Computed values

Crystal; Space group; Case; Method; Remark; Result; measured
tetragonal La2Sc4Si3O2; I4/mmm, tetragonal; -; r2SCAN; -; "resistivity times mean free path along worst axis 64.9 ×10⁻¹⁶ Ω m²; spin polarisation of current 31 %"; -
tetragonal BaPt2Zn4; P42/mnm, tetragonal; -; r2SCAN; -; "unscreened plasma energy of free electrons 4.88 eV; least unscreened plasma energy over polarisations 4.23 eV; lowest plasmon 11.17 eV; sunlight absorbed by an opaque piece 41 %; daylight through a 10 nm film 23 %; width of hyperbolic range 0.00 eV"; -
tetragonal Mg2MoRh5B2; P4/mbm, tetragonal; -; r2SCAN; -; "interband ε2 (3 eV) 19; interband ε2 (5 eV) 8.4"; -
triclinic LiSrHg2F8; P-1, triclinic; -; HSE06; -; theoretical gap of one spin 4.73 eV; -
GdAlO3 perovskite; Pnma; -; r2SCAN; -; "quadrupole coupling size (Al) 0.590 MHz; highest NQR line (Al) 0.157 MHz"; -
orthorhombic BaCe2O4; Pnma, orthorhombic; -; r2SCAN+U; -; "rms displacement at 298 K (Ba, a) 0.089 Å; rms displacement at 298 K (Ba, b) 0.091 Å; rms displacement at 298 K (Ba, c) 0.091 Å; rms displacement at 298 K (Ce, a) 0.079 Å; rms displacement at 298 K (Ce, b) 0.068 Å; rms displacement at 298 K (Ce, c) 0.075 Å"; -
KNbxSb1−xO3 (x = 0.75)/LaScO3 heterojunction, strained to GdScO3 (001); -; -; a dielectric-dependent hybrid + spin-orbit coupling; this method failed a lab check: barrier for electrons; electron barrier from the first layer into the second 3.354 eV; -
Fm-3m Au(100) on Pm-3m CsAu(110), fit 2; -; -; r2SCAN+rVV10 with HSE06 band edges; this method failed a lab check: a barrier's change between two metals on one substrate; "electron barrier 0.0584 eV; hole barrier 1.01 eV"; -
tetragonal Fe4Ni15Si; P4/mmm, tetragonal; -; r2SCAN; -; "nearest neighbours (Ni–Ni) 2.45 Å; nearest neighbours (Ni–Si) 2.45 Å; nearest neighbours (Fe–Ni) 2.48 Å"; -
tetragonal Ir2AuBe3; P4/mmm, tetragonal; -; r2SCAN; -; "electrons per atom (filled shells, Ir 5d) 8.0; band centre from the Fermi level (filled shells, Ir 5d) -3.15 eV; electrons per atom (filled shells, Au 5d) 9.5; band centre from the Fermi level (filled shells, Au 5d) -5.31 eV"; -
Cs4UBr7; C2/m; -; r2SCAN+U; -; mean electron mass 2.00 m_e; -
monoclinic Sr3Al2As4; C2/c, monoclinic; holes; r2SCAN + spin-orbit coupling; -; "Seebeck coefficient at 300 K (doping 1e+18 per cm³) 396 μV/K; Seebeck coefficient at 300 K (doping 1e+19 per cm³) 208 μV/K; Seebeck coefficient at 300 K (doping 1e+20 per cm³) 72 μV/K; Seebeck coefficient at 300 K (doping 1e+21 per cm³) 14 μV/K"; -
C40 chromium disilicide; -; Pt on the Si site, 1-in-18 replacement; r2SCAN; -; "lattice constant a 4.430 Å; lattice constant c 6.289 Å; mean distance from the doped site to its 10 nearest neighbours 2.552 Å; change in volume per atom 2.478 %"; -
tetragonal LiZn2ScSe4; I-42m, tetragonal; -; MACE-MPA-0 (machine-learned potential); without LO-TO splitting; top optical phonon 332 cm-1; -
tetragonal Ag2MgGeTe4; I-42m, tetragonal; holes; r2SCAN + spin-orbit coupling; The undoped crystal's own electrons and holes change the coefficient by 10 μV/K or more up to 10¹⁸ per cm³ at 300 K, up to 10¹⁹ at 600 K and up to 10²⁰ at 900 K, and the second set's often at heavier doping and lower temperature too. Those values, of which some even have their sign reversed, hang on the gap, and on giving electrons and holes the same relaxation time. r2SCAN usually makes a gap too narrow. HSE06 gives these bands a gap of 0.60 eV; "Seebeck coefficient at 600 K (doping 1e+18 per cm³) -30 μV/K; Seebeck coefficient at 600 K (doping 1e+19 per cm³) 277 μV/K; Seebeck coefficient at 600 K (doping 1e+20 per cm³) 186 μV/K; Seebeck coefficient at 600 K (doping 1e+21 per cm³) 83 μV/K"; -
NbTe4; C2/c; Ge substituting for Nb, 1 in 6; vdW-DF2; -; theoretical gap between filled and empty levels 0.000 eV; -
Mg2RhAg; P4/mmm; -; r2SCAN; -; "interband ε2 (0.5 eV) 36; interband ε2 (0.75 eV) 33; interband ε2 (1 eV) 22; interband ε2 (1.25 eV) 18; interband ε2 (1.5 eV) 16; interband ε2 (2 eV) 12"; -
Ti2PdN; Cmcm; -; r2SCAN; -; "interband ε2 (0.5 eV) 52; interband ε2 (0.75 eV) 44; interband ε2 (1 eV) 36; interband ε2 (1.25 eV) 28; interband ε2 (1.5 eV) 32; interband ε2 (2 eV) 21"; -
monoclinic Sr2ZnBiAs; P21/m, monoclinic; -; r2SCAN+rVV10 shifted to the HSE06 gap; -; "theoretical onset above band gap 0.12 eV; onset of direct absorption at 10 per μm 1.71 eV; direct absorption at 589 nm 29 per μm; efficiency of an ideal solar cell 0.5 μm thick by direct absorption 18.7 %"; -
cotunnite hafnium(IV) oxide; -; conduction electrons; r2SCAN + spin-orbit coupling; -; "highest power factor over relaxation time (300 K) 4.7 ×10¹⁰ W/(m K² s); highest power factor over relaxation time (600 K) 12 ×10¹⁰ W/(m K² s); highest power factor over relaxation time (900 K) 21 ×10¹⁰ W/(m K² s)"; -
trigonal Zn2Ga2S5; P-3m1, trigonal; -; r2SCAN+D3(BJ); -; lowest optical phonon at the zone centre (negative if imaginary) -65.77 cm⁻¹; -
melilite-type Sr2ZnGe2O7; -; -; HSE06; -; "theoretical least direct gap 5.03 eV; theoretical band gap with spin-orbit coupling 5.03 eV"; band gap = 4.31 eV (powder, 295 K, diffuse reflectance)
C18H20N4; P-1; -; r2SCAN+rVV10; -; "elastic constant (C11) 12.4 GPa; elastic constant (C12) 7.9 GPa; elastic constant (C13) 12.2 GPa; elastic constant (C22) 13.1 GPa; elastic constant (C23) 9.6 GPa; elastic constant (C33) 25.9 GPa"; -
Co3Ir; I4/mmm; -; r2SCAN; -; "interband ε2 (3 eV) 20; interband ε2 (5 eV) 6.2"; -
orthorhombic ordered LaIn1.5Al0.5; Fmmm, orthorhombic; -; r2SCAN; -; "colour CIELAB (L*) 79; colour CIELAB (a*) 3; colour CIELAB (b*) 7; colour CIELAB (C*) 7"; -
monoclinic C8H3NOS2; P21/c, monoclinic; -; r2SCAN+rVV10 shifted to the HSE06 gap; -; "onset of direct absorption at 1 per μm 3.71 eV; theoretical onset above band gap 0.13 eV; onset of direct absorption at 10 per μm 3.75 eV; direct absorption at 589 nm 0.00 per μm; efficiency of an ideal solar cell 0.5 μm thick by direct absorption 0.5 %"; -
orthorhombic Mg2NiP2; Pnma, orthorhombic; -; r2SCAN+rVV10; -; "density 3.63 g/cm³; energy above competing phases 226 meV/atom; cohesive energy 3.62 eV/atom; states at Fermi level 0.35 per eV per atom"; -
rhombohedral BaCu4Sb2; R-3m, rhombohedral; -; r2SCAN; -; "permittivity at 633 nm (ε1) 9.8; permittivity at 633 nm (ε2) 16"; -
monoclinic C8H16Cl2O2Pt; C2/c, monoclinic; -; r2SCAN+rVV10; -; "hole mass (at 3° from a) 12 m_e; hole mass (along b) 34 m_e"; -
monoclinic PaVCl6; C2/m, monoclinic; -; r2SCAN+U+rVV10; -; "nearest neighbours (V–Cl) 2.49 Å; nearest neighbours (Pa–Cl) 2.63 Å"; -
rhombohedral BiScSe3; R3m, rhombohedral; -; r2SCAN and r2SCAN+rVV10; signs depend on the cell's orientation; "electrons' part of the Pockels coefficient (r33) 8.19 pm/V; electrons' part of the Pockels coefficient (r22) -1.95 pm/V; electrons' part of the Pockels coefficient (r51) -1.10 pm/V; electrons' part of the Pockels coefficient (r13) -0.77 pm/V"; -
monoclinic Pb3WO6; P21/c, monoclinic; -; r2SCAN+rVV10; -; "electrons per atom (filled shells, O 2p) 4.9; band centre from the valence band top (filled shells, O 2p) -2.83 eV"; -